Computed values

BaMgNa2O8V2 (P-3) by PBEsol -> calculated minimum direct energy gap 3.967 eV
zinc diarsenide (Pna21) by HSE06 -> calculated minimum direct energy gap 1.820 eV [lab value: ZnAs2 (P21/c): band gap = 1.05 eV (a direct gap, at an unstated temperature, from exciton absorption spectra)]
NbOBrI2 (C2/m), at 2 GPa by vdW-DF3-opt1 -> calculated minimum direct energy gap 0.756 eV
HfO5SeZr (Pm) by rev-vdW-DF2 -> calculated minimum direct energy gap 1.051 eV
C7H4Br2O (P21/m), (010) plane strained biaxially by +3% by DD-RSH-CAM -> calculated minimum direct energy gap 4.505 eV
O6PbSeSr (P312), in the unit cell of SrPbTeO6 by HSE06 -> calculated minimum direct energy gap 2.620 eV
wurtzite gallium monophosphide, (10-10) plane strained biaxially by +3.6% by HSE06 -> calculated minimum direct energy gap 2.002 eV [lab value: GaP (P63mc): band gap = 2.19 eV (nanostructure, film, 10 K, photoluminescence excitation)]
AlAs8Ga4In3 (Pm), (010) plane strained biaxially by -1% by CAM-B3LYP -> calculated minimum direct energy gap 3.119 eV
aluminium monotelluride (R-3m), R-3m symmetry prior to optimization by LDA -> calculated minimum direct energy gap 1.306 eV
silicon(IV) oxide (C2221), +1.2% [100]/[010] shear strain by PBEsol -> calculated minimum direct energy gap 5.616 eV [lab value: unstrained SiO2 (P42/mnm): optical gap = 8.75 eV (single crystal, 290 K, optical absorption threshold)]
O6Pd2Ti (P-31m) by r2SCAN+rVV10 -> calculated minimum direct energy gap 1.166 eV
Cs2PbBrI3 (Immm) by r2SCAN -> calculated minimum direct energy gap 2.250 eV